[r2SCAN0] L21 Co2MnGe: cell volume per atom = 12.9 Å3/atom
[r²SCAN] monoclinic PbCd3Si2O9 (space group P2_1/c): cell volume per atom = 12.9 Å3/atom
[PET-MAD-S 1.6 (machine-learned potential)] A15 V3Sn, uniaxial strain ε = -1.2% along [111]: cell volume per atom = 14.9 Å3/atom; vs experiment: unstrained V3Sn (Pm-3n): volume = 15.44 Å³/atom (diffraction)
[PET-OMat-S (machine-learned potential)] TiRuAs (space group P-62m): cell volume per atom = 15.2 Å3/atom
[r2SCAN+U] monoclinic NiPtO3 (space group P2_1/c): cell volume per atom = 10.2 Å3/atom
[HSE] tetragonal WMoSn (space group I4/mmm), at 4.5 GPa: cell volume per atom = 18.0 Å3/atom
[r2SCAN+SOC] tetragonal MoNi2Ga (space group P4/mmm): cell volume per atom = 12.4 Å3/atom
[r²SCAN] cubic NiFe2S4 (space group Fd-3m): cell volume per atom = 14.9 Å3/atom
[r2SCAN+U] triclinic CsAg2PuBr6 (space group P-1): cell volume per atom = 37.8 Å3/atom
[GGA-PBEsol] Ba2MgMoO6 (space group P4/mmm), P4/mmm order with 67% unlike pairs: cell volume per atom = 13.2 Å3/atom
[r²SCAN] SrPt5Sb2 (space group Immm): cell volume per atom = 20.1 Å3/atom
[GGA-PBEsol] monoclinic MnPd2Ni6 (space group C2/m): cell volume per atom = 11.6 Å3/atom
[r²SCAN] tetragonal NbFe2Pd9 (space group P4/mmm): cell volume per atom = 14.7 Å3/atom
[rev-vdW-DF2] orthorhombic LaRuSi2 (space group Cmcm): cell volume per atom = 19.3 Å3/atom
[r²SCAN] SrCaSi (space group P4/nmm): cell volume per atom = 31.3 Å3/atom; vs experiment: SrCaSi (Pnma): volume = 30.63 Å³/atom (diffraction)
[r²SCAN] Rh6PdPt5 (space group Immm): cell volume per atom = 14.5 Å3/atom
[OFR2] hexagonal Mn5Rh (space group P-62m): cell volume per atom = 10.9 Å3/atom
[r²SCAN] NaCuUS3 (space group Cmcm): cell volume per atom = 21.7 Å3/atom
[PET-MAD-S 1.6 (machine-learned potential)] trigonal magnesium carbonate (space group P321): cell volume per atom = 9.4 Å3/atom; vs experiment: MgCO3 (R-3c): volume = 9.30 Å³/atom (diffraction)
[r²SCAN] IrPdCuGa (space group F-43m): cell volume per atom = 13.5 Å3/atom
[r2SCAN+rVV10] tetragonal Cs2YbCdBi2 (space group P-4m2): cell volume per atom = 39.9 Å3/atom
[r²SCAN] tetragonal W2NiCu (space group I4/mmm): cell volume per atom = 13.4 Å3/atom
[r²SCAN] monoclinic CuInSeS (space group Cc): cell volume per atom = 22.8 Å3/atom
[r²SCAN] hexagonal ZrCuSn (space group P6_3mc): cell volume per atom = 18.8 Å3/atom